First-principles data

TiV₂C₂ (titanium vanadium carbide), slab cut parallel to the (112̄0) plane, thickness ≈ 7 Å, indices referred to the ordered cell, Zr substituted for the outermost Ti
functional: HSE06 hybrid DFT
calculated band gap: 0.00 eV

AsTe₂ [C2/m]
functional: rSCAN
calculated band gap: 0.00 eV

Magnéli phase tetravanadium heptoxide
functional: r2SCANh
calculated band gap: 0.93 eV
observed: band gap 0.15 eV

BaLaAlSe₄ (barium lanthanum aluminum selenide) [P2₁/m]
functional: HSE06 hybrid DFT
calculated band gap: 2.04 eV

Al₂Na₂S₃Te [C2]
functional: HSE06 hybrid DFT
calculated band gap: 4.10 eV

CsYRuH₆ (cesium yttrium ruthenium hydride) [F4̄3m]
functional: revTPSS
calculated band gap: 2.02 eV

SrInSe₂ (strontium indium selenide) [P1]
functional: HSE06 hybrid DFT
calculated band gap: 1.76 eV

BeMg₃Te₄ (beryllium magnesium telluride) [Cm]
functional: CAM-B3LYP
calculated band gap: 5.95 eV

Y-Ni-Al compound YNi₂Al₃ [Cmcm]
functional: r2SCAN meta-GGA
calculated band gap: 0.00 eV

CsRbInGaO4 [I-4]
functional: r2SCAN meta-GGA
calculated band gap: 2.93 eV

Mg3N2 [R-3c], at 4 GPa
functional: HSE06 hybrid DFT
calculated band gap: 2.54 eV
observed: Mg3N2 (Ia-3) at ambient pressure: band gap 2.8 eV

Mg-Ir-Ga compound MgIrGa₃ [P2₁/m]
functional: r2SCAN meta-GGA
calculated band gap: 0.00 eV

Na₆AuBr₈ (sodium gold bromide) [I4/mmm]
functional: r2SCAN+rVV10
calculated band gap: 0.67 eV

CoNiAgSb₄ (cobalt nickel silver antimonide) [C2/m], +0.5% (010) biaxial strain
functional: DFT (PBEsol)
calculated band gap: 0.00 eV

titanium orthosilicate (TiSiO₄) [P6₃mc]
functional: HSE06 hybrid DFT
calculated band gap: 5.82 eV

Cd₄Se₂Te₃Zn [R3m]
functional: EV93
calculated band gap: 0.88 eV